DFT results

[r²SCAN+rVV10] GaH2(BH4) (gallaborane) (space group C2/c): 46 component of the elastic stiffness tensor in Voigt notation = 0.5 GPa
[r²SCAN] Ca3PtIn3Sn2 (space group P-62m): mean imaginary dielectric constant ε₂ due to interband transitions at wavelengths of 800 to 2500 nm = 24
[HSE06] Cu2In2Se3S (space group C2), (110) surface, ending in S over In, from the bulk band edges: surface ionization potential (IP) = 5.9 eV
[r²SCAN+rVV10] non-crystalline 62.1HfO2-24.2Al2O3-13.7SiO2 (mol%) (remark: a learned potential made the glass): Cahill-Pohl minimum thermal conductivity at 300 K = 0.99 W/(m·K), high-temperature limit of the Cahill-Pohl minimum thermal conductivity = 1.1 W/(m·K), longitudinal acoustic (LA) sound velocity v_LA = 5.12 km/s, S-wave velocity = 2.71 km/s
[r²SCAN+rVV10 shifted to the HSE06 gap] Cs2CeHoSe4 (space group P-3m1): refractive index in the long-wavelength limit = 2.09, high-frequency dielectric constant ε_∞ = 4.35, 589 nm refractive index = 2.15, long-wavelength Δn = 0.059, birefringence at 589 nm = 0.073, Abbe's number = 22
[r²SCAN] non-crystalline La40O60, substitutional titanium impurity at the lanthanum site (Ti_La), mean over sites, Fermi level at the valence band's top, against ω-Ti and double hcp La (remark: the same calculation in HSE06 failed its lab check; a learned potential made the glass): defect formation energy E_f in the +1 charge state = -1.60 eV, defect formation energy E_f in the 0 charge state = 1.48 eV, defect formation energy E_f in the -1 charge state = 4.75 eV
[r²SCAN] ThSi2-type ytterbium disilicide: optical dielectric constant (real part, 633 nm) = -4.8, imaginary part of the dielectric constant at a wavelength of 633 nm = 21
[r²SCAN+rVV10] Hf0.233Ti0.767S3 (space group P21/m), randomly substituted solid solution: alloy mixing energy E_mix = 4.5 meV per atom, regular-solution interaction parameter = 0.102 eV per shared site, D_calc = 3.80 g cm⁻³, relative volume of mixing ΔV_mix/V_Vegard = 0.4 %
[r²SCAN with HSE06 band edges] MgSe2O5 (space group Pbcn), C on O's site, site 4c at 0 0.43 0.25 (remark: further charges may be stable): E_ZPL (hole capture, initial charge 0) = 2.27 eV, Franck–Condon shift for hole capture at charge 0 = 2.08 eV, mean energy of the phonons coupled to hole capture by a centre of charge 0 = 21 meV, ΔE_b (classical, nonradiative hole capture, q = 0) = 0.00 eV
[r²SCAN+U] σ-nickel diphosphate, at 600 K: κ_ph ∥ a = 2.1 W/(m·K), lattice thermal conductivity along the b axis = 2.2 W/(m·K), lattice thermal conductivity along the c axis = 1.9 W/(m·K)
[r²SCANh] SrZn(CN2)2 (space group Ccce) (remark: without LO-TO splitting): highest-frequency Γ mode without LO–TO splitting = 2129 cm-1
[r²SCAN] Li5OsO6 (space group C2/m): Os-projected spin moment magnitude from a calculation with spin-orbit coupling = 0.37 Bohr magnetons
[HSE06] AuTeSe (space group P2/c): calculated bandgap = 0.0 eV
[r²SCAN+U] PbCd2CoF8 (space group P2/m): calculated bandgap = 3.7 eV
[r²SCAN+rVV10] AgNbSiS4 (space group Pnma): formation energy per atom = -0.7 eV per atom
[vdW-DF3-opt2] Ca2SnO4 (calcium orthostannate) (space group I4/mmm), at 16 GPa: V/N = 13 Å³ per atom; vs expt.: Ca2SnO4 (Pbam) at ambient pressure: volume = 13.02 Å³/atom (diffraction)
[r²SCAN+rVV10 with HSE06 band edges] Y2TeSe2 (space group Immm), tellurium self-interstitial (Te_i) (remark: further charges may be stable): ε(+1/+4) − E_v = 0.09 eV, E_c − ε(+1/+4) = 2.04 eV, ε(0/+1) − E_v = 0.10 eV, E_c − ε(0/+1) = 2.04 eV, ε(-2/-1) − E_v = 2.12 eV, E_c − ε(-2/-1) = 0.02 eV
[r²SCAN+rVV10] Pb3SnTe4 (space group Pm-3m), (210) surface plane, top layer Pb2Te2, then PbSnTe2 and, on the other side, top layer PbSnTe2, then Pb2Te2: mean specific surface energy = 0.41 J/m^2, azimuthally averaged mean surface stress (tensile > 0) = 0.1 N/m
[r²SCAN] ordered Ga0.375Al0.625 (space group Cmmm): electron-phonon interaction constant lambda = 0.662, electron mean free path λ (300 K) = 11.74 nm
[rVV10] C7H5BrO2 (space group P21): V/N = 11 Å³ per atom
[r²SCAN+rVV10] rhombohedral Sb (01-15) grown on monoclinic V2O5 (001) (remark: this method failed a lab check: work of separation): work of separation = 0.466 J/m^2
[r²SCAN] LaRu2Sn2B (space group P4/mmm): 11 component of the elastic stiffness tensor in Voigt notation = 287 GPa, 12 component of the elastic stiffness tensor in Voigt notation = 95.8 GPa, 13 component of the elastic stiffness tensor in Voigt notation = 71.6 GPa, 33 component of the elastic stiffness tensor in Voigt notation = 211 GPa, 44 component of the elastic stiffness tensor in Voigt notation = 69.7 GPa, 66 component of the elastic stiffness tensor in Voigt notation = 104 GPa
[derived from a search for surface states (r²SCAN)] chalcopyrite cadmium silicon arsenide (space group I-42d) (remark: may differ on a face or cut of like energy): fraction of the bulk semilocal band gap retained at the surface = 80 %
[r²SCAN (on a learned potential's structures, which DFT didn't relax again where its forces were small, with any size correction from that potential's own relaxations)] Zn2PtO4 (space group Cm) (remark: here with no correction for the supercell's size): O vacancy migration barrier along the lowest-energy path = 2.90 eV
[HSE06] Cu3NbS2Te2 (space group Cmm2), substitutional iodine impurity at the tellurium site (I_Te), 1 in 8: calculated width of the largest electronic gap close to E_F = 0.913 eV, calculated energy gap between occupied and unoccupied states = 0.744 eV, net spin magnetisation per cell = 0.999 Bohr magnetons, max. atomic spin moment m_s = 0.554 Bohr magnetons
[anisotropic Eliashberg theory in r²SCAN] Ca3Cu4Si4 (space group Immm): T_c (anisotropic Eliashberg, r2SCAN) = 0.1 K
[PET-OMAD-S (machine-learned potential)] Pb3ZnSe2Te2 (space group R-3m): lowest optical phonon frequency at Γ (imaginary shown as negative) = 31.73 cm-1
[r²SCAN+U] Mo2P4O15 (space group P21): 46 component of the elastic stiffness tensor in Voigt notation = 8.6 GPa
[r²SCAN with HSE06 band edges] Sr6Al7O16F (space group I-42d), oxygen self-interstitial (O_i): ε(0/+1) − E_v = 0.70 eV, E_c − ε(0/+1) = 4.56 eV
[r²SCAN+rVV10] TaNSe (space group R-3m): bulk modulus B = 65 GPa
[r²SCAN] K2Au(IO3)5 (space group Cmc21): hole effective mass along the a axis = 2.9 m0, hole eff. mass (b direction) = 7.7 m0, hole effective mass along c = 12 m0
[HSE06] CuAl5Te8 (space group C2): calculated minimum direct band gap = 1.64 eV, calculated band gap with SOC = 1.46 eV